First-principles data

sudburyite (PdSb) (P63/mmc) by PBE → average volume per atom 21.1 A^3/atom [expt.: volume 20.10 Å³/atom (diffraction)]
rock-salt CsF (Fm-3m) by PBE → average volume per atom 29.3 A^3/atom [expt.: volume 27.11 Å³/atom (diffraction)]
C14 Cr$_{2}$Ta by PBEsol → average volume per atom 13.4 A^3/atom [expt.: volume 14.11 Å³/atom (diffraction)]
Rb$_{2}$SeF$_{6}$ (Fm-3m, no. 225) by r2SCAN → average volume per atom 17.9 A^3/atom
Pt$_{2}$Li (Fd-3m, no. 227) by r2SCAN → average volume per atom 16.7 A^3/atom [expt.: volume 18.29 Å³/atom (diffraction)]
zinc-blende ZnO, +0.75% isotropic strain within the (001) plane by r2SCAN+rVV10 → average volume per atom 11.8 A^3/atom [expt.: unstrained ZnO (P63mc): volume 11.90 Å³/atom (293 K, diffraction)]
Hg$_{2}$ReO$_{5}$H (P-1, no. 2) by r2SCAN+rVV10 → average volume per atom 16.4 A^3/atom
SnNiMg$_{2}$ (F-43m, no. 216) by r2SCAN+rVV10 → average volume per atom 17.1 A^3/atom
GaBP2 (P3m1), +2.4% biaxial strain in the (0001) plane by SCAN → average volume per atom 16.6 A^3/atom
ZB InP, -1% isotropic strain within the (001) plane by PBEsol → average volume per atom 25.2 A^3/atom [expt.: unstrained InP (F-43m): volume 25.27 Å³/atom (diffraction)]
K2GeBr6 (Fm-3m) by rev-vdW-DF2 → average volume per atom 30.5 A^3/atom
In$_{5}$Au$_{6}$Na$_{2}$ (Pm-3, no. 200) by r2SCAN → average volume per atom 20.9 A^3/atom
Ti$_{2}$CaS$_{4}$ (P2/m, no. 10) by r2SCAN+rVV10 → average volume per atom 19.9 A^3/atom
TaScO$_{4}$ (Cmc2$_{1}$, no. 36) by r2SCAN → average volume per atom 12.7 A^3/atom
Al$_{6}$AcBa (Pmm2, no. 25) by r2SCAN → average volume per atom 25.2 A^3/atom
Y$_{3}$Na$_{3}$C$_{2}$Cl$_{4}$ (P-3m1, no. 164) by r2SCAN → average volume per atom 19.9 A^3/atom
V$_{2}$Co$_{3}$O$_{8}$ (R-3m, no. 166) by PBE+U → average volume per atom 11.4 A^3/atom [expt.: V2Co3O8 (Cmce): volume 11.07 Å³/atom (diffraction)]
AlCuNi (Imm2, no. 44) by PET-OMAD-S (machine-learned potential) → average volume per atom 11.7 A^3/atom
NiBaLiGe (Cmcm, no. 63) by r2SCAN → average volume per atom 28.0 A^3/atom
Pt$_{2}$SrKP$_{2}$ (P-6m2, no. 187) by r2SCAN → average volume per atom 22.9 A^3/atom
InYbLi$_{2}$ (Fm-3m, no. 225) by r2SCAN → average volume per atom 21.0 A^3/atom
YSeH (P-6m2, no. 187) by PBEsol → average volume per atom 16.0 A^3/atom
Ac2Cu2I (P-6m2) by r2SCAN+rVV10 → average volume per atom 29.8 A^3/atom
TaBr$_{4}$ (C2/m, no. 12) by r2SCAN+rVV10 → average volume per atom 28.6 A^3/atom